Calculated properties

| crystal | symmetry | case | measured | theory | remark | result |
|---|---|---|---|---|---|---|
| RbNaFe2Br8 | C2/m | - | - | HSE06 hybrid DFT | - | theoretical smallest direct gap 3.05 eV |
| Ca6TiO8 | Fm-3m | - | - | r2SCAN meta-GGA | - | atomic volume 13.9 Å3/atom |
| Cu5Au4 | P-1 | - | - | r2SCAN meta-GGA | - | unscreened plasma energy of the conduction electrons 7.76 eV; minimum Drude plasma frequency over polarization directions 7.42 eV; localized surface plasmon resonance quality factor −ε1/ε2 at 633 nm 1.1; solar absorptance of an opaque sample 22 %; fraction of daylight transmitted by a 10-nm-thick film 40 %; spectral width of the hyperbolic regime 0.00 eV |
| HfZr5N2 | C2 | - | - | r2SCAN meta-GGA | - | electronic DOS in a window of about ±0.4 eV centered on the Fermi energy 0.601 states/eV per atom; max. Γ phonon freq. (computed cell) 499.8 cm-1; enthalpy of mixing ΔH_mix from the P6322 end members Hf3N and Zr3N 0.628 meV atom⁻¹ |
| junction between Mg0.4375Hg0.5625Se and Mg0.0625Cd0.9375Se on CdSe(001) | - | - | - | HSE06 + spin-orbit coupling | - | conduction band offset (second layer relative to the first layer) 0.278 eV; valence band offset (first layer relative to the second layer) 0.090 eV; theoretical band gap Eg of the first layer 1.128 eV; theoretical band gap Eg of the second layer 1.496 eV |
| Hf3N2 | R-3c | - | - | r2SCAN meta-GGA | - | density of states at the Fermi energy 0.31 per eV per atom |
| CaPd3PtB | P6/mmm | - | - | r2SCAN meta-GGA | - | E_f -0.57 eV per atom |
| pyrochlore La2Ti2O7 | Fd-3m | holes | - | HSE06 + spin-orbit coupling | - | peak τ-scaled power factor σS²/τ at room temperature 29 ×10¹⁰ W/(m K² s); peak τ-scaled power factor σS²/τ at 600 K 42 ×10¹⁰ W/(m K² s); peak τ-scaled power factor σS²/τ at 900 K 42 ×10¹⁰ W/(m K² s) |
| CaAl2As2O7 | R32 | (0001) surface, ending in half a plane of Ca over 3 O, from the bulk band edges | - | HSE06 hybrid DFT | - | surface electron affinity χ 0.54 eV |
| Na2HfAs2 | P-3m1 | on the lattice of Na2ThAs2 | - | r2SCAN meta-GGA | - | theoretical bandgap 0.55 eV |
| RuPd2Al3 | P4/mmm | - | - | r2SCAN meta-GGA | - | bare plasma frequency ωpl 5.74 eV; root-mean-square Fermi velocity 8.26 ×10⁵ m/s; bulk resistivity × electron mean free path 12.8 ×10⁻¹⁶ Ω m²; lowest plasma frequency ωp 3.94 eV; maximum Drude plasma frequency 6.45 eV; ρ × λ (best axis) 10.0 ×10⁻¹⁶ Ω m² |
| MnRh2In | P4/mmm | biaxially strained by +2% in the (001) plane, cell otherwise fixed | - | AM05 | - | magnetic moment per atom 1.12 μB per atom |
| Ca3MoN4 | Pmn2_1 | temperature: 300 K | - | r2SCAN meta-GGA | - | wavenumber below which vibrational modes carry 50% of the heat current 66 cm-1; wavenumber below which vibrational modes carry 90% of the heat current 163 cm-1 |
| BaMgAu2Si2 | P-3m1 | - | - | r2SCAN meta-GGA | - | modulus of rigidity 39.0 GPa; elastic modulus 100 GPa; Poisson ratio (ν) 0.29; ρ_calc 7.83 g/cm³; hydrostatic bulk modulus 75.2 GPa; universal anisotropy index A^U 0.55 |
| La6Cu2Zn | Immm | - | - | r2SCAN meta-GGA | - | bare plasma frequency ωpl 1.97 eV; root-mean-square Fermi velocity 2.00 ×10⁵ m/s; bulk resistivity × electron mean free path 27.5 ×10⁻¹⁶ Ω m²; lowest plasma frequency ωp 1.78 eV; maximum Drude plasma frequency 2.12 eV; ρ × λ (best axis) 23.8 ×10⁻¹⁶ Ω m² |
| V2GaC MAX phase | - | biaxially strained by -1.5% in the (0001) plane | - | r2SCAN meta-GGA | - | atomic volume 11.6 Å3/atom |
| CNAS (Ca3Al3Si2NbO14) | - | - | - | r2SCAN meta-GGA | doubtful | harmonic average of the effective mass of holes over crystal directions 3.042 mₑ |
| (100)-oriented zinc-blende ZnS surface | - | terminated by a half-occupied layer of Zn over S, from the bulk band edges | ZnS (cubic, F-43m): surface electron affinity = 3.9 eV (298 K) | r2SCAN meta-GGA | - | surface electron affinity χ 3.11 eV |
| NiFeS4 | P2_1/c | temperature: 600 K | - | r2SCAN meta-GGA | - | median free path ℓ of the phonons that carry heat 20 nm; median velocity of the phonons responsible for heat conduction 3.9 km/s; median lifetime of heat-carrying phonons 5.1 ps |
| BaHfN2 | P4/nmm | - | band gap = 2.17 eV (polycrystal, optical absorption edge) | HSE06 hybrid DFT | - | theoretical bandgap 2.28 eV |
| YPt4Au | F-43m | - | - | PBEsol + spin-orbit coupling | - | dimensionless electron–phonon coupling (EPC) strength λ 0.73; share of the total EPC constant due to the three lowest-frequency phonon branches 53 %; critical temperature for superconductivity 1.9 K; Tc (anisotropic) 2.0 K; McMillan superconducting critical temperature 2.2 K; Tc^AD 2.3 K |
| Sr2GaTaO6 (strontium gallium tantalate) | I4/m | point defect Si_Ga | - | r2SCAN with HSE06 band edges | further charges may be stable | FWHM at room temperature of the luminescence from hole capture by a centre of charge 0 0.69 eV |
| cubic LaZn(111) grown on hexagonal Ru(0001) | - | - | - | r2SCAN+rVV10 | - | ideal work of separation 3.55 J/m2; shortest film–substrate distance 2.56 Å; work function of the film minus that of the substrate -1.76 eV |
| LaY3Co8 | R3m | - | - | r2SCAN meta-GGA | - | atomic volume 15.8 Å3/atom |